Computed values

Crystal & Space group & Case & Method & Result & lab value \\
\hline
Ru$_{5}$TaZr$_{4}$ & #123 & - & r2SCAN & distance to the convex hull 19 meV per atom; cohesive energy per atom 6.86 eV per atom; density of states at the Fermi level 0.45 per eV per atom; unrenormalized Sommerfeld coefficient γ$_{0}$ 10.5 mJ/(mol K²); theoretical density 10.29 g/cc; formation enthalpy with spin-orbit coupling -0.645 eV per atom & - \\
Al$_{6}$Co$_{2}$Ni$_{3}$Ru & #25 & - & PBEsol+DMFT & γ 18.54 mJ/(mol K²) & - \\
Hf$_{2}$Rh$_{5}$Ti & #55 & - & r2SCAN & distance to the convex hull 0.0 meV per atom; cohesive energy per atom 6.51 eV per atom; density of states at the Fermi level 0.47 per eV per atom; unrenormalized Sommerfeld coefficient γ$_{0}$ 8.80 mJ/(mol K²); theoretical density 12.33 g/cc; formation enthalpy with spin-orbit coupling -0.937 eV per atom & - \\
Fe$_{2}$NbP$_{2}$Zr & #31 & - & PBEsol+DMFT & γ 9.540 mJ/(mol K²) & - \\
Ca$_{2}$O$_{8}$Rh$_{3}$Sr & #160 & - & r2SCAN & distance to the convex hull 86 meV per atom; cohesive energy per atom 5.09 eV per atom; density of states at the Fermi level 0.08 per eV per atom; unrenormalized Sommerfeld coefficient γ$_{0}$ 2.8 mJ/(mol K²); theoretical density 5.34 g/cc & - \\
In$_{2}$Zr & #62 & - & r2SCAN & distance to the convex hull 11 meV per atom; cohesive energy per atom 3.89 eV per atom; density of states at the Fermi level 0.35 per eV per atom; unrenormalized Sommerfeld coefficient γ$_{0}$ 2.46 mJ/(mol K²); theoretical density 7.94 g/cc & - \\
AgCo$_{2}$Ge$_{4}$ & #166 & - & PBEsol+DMFT & γ 8.316 mJ/(mol K²) & - \\
CrV$_{5}$W$_{2}$ & #139 & at 6 GPa & PBEsol+DMFT & γ 26.552 mJ/(mol K²) & - \\
Ag$_{2}$Ca$_{6}$Cu & #71 & - & r2SCAN & distance to the convex hull 78 meV per atom; cohesive energy per atom 2.56 eV per atom; density of states at the Fermi level 0.82 per eV per atom; unrenormalized Sommerfeld coefficient γ$_{0}$ 17.37 mJ/(mol K²); theoretical density 3.13 g/cc & - \\
BaSSe$_{2}$V & #38 & - & r2SCAN & distance to the convex hull 45 meV per atom; cohesive energy per atom 4.45 eV per atom; density of states at the Fermi level 0.44 per eV per atom; unrenormalized Sommerfeld coefficient γ$_{0}$ 5.20 mJ/(mol K²); theoretical density 5.12 g/cc & - \\
alpha-strontium (Sr) & - & - & PBEsol & coefficient of linear expansion at 300 K averaged over the three principal axes 21.34 ×10⁻⁶ K⁻¹; overall Grueneisen parameter (T = 300 K) 1.010; isobaric heat capacity at 300 K 25.15 J/(mol K); S(298.15 K) 52.68 J/(mol K) & linear thermal expansion coefficient = 22.5 10⁻⁶/K (298 K, CRC Handbook value), Grüneisen parameter = 1.1 (fcc, 293 K), heat capacity = 26.4 J/(mol K) (298 K), standard entropy = 55.7 J/(mol K) (single crystal, 298.15 K) \\
Ag$_{5}$MgZn$_{4}$ & #123 & - & r2SCAN & distance to the convex hull 16 meV per atom; cohesive energy per atom 2.26 eV per atom; density of states at the Fermi level 0.23 per eV per atom; unrenormalized Sommerfeld coefficient γ$_{0}$ 5.5 mJ/(mol K²); theoretical density 8.57 g/cc & - \\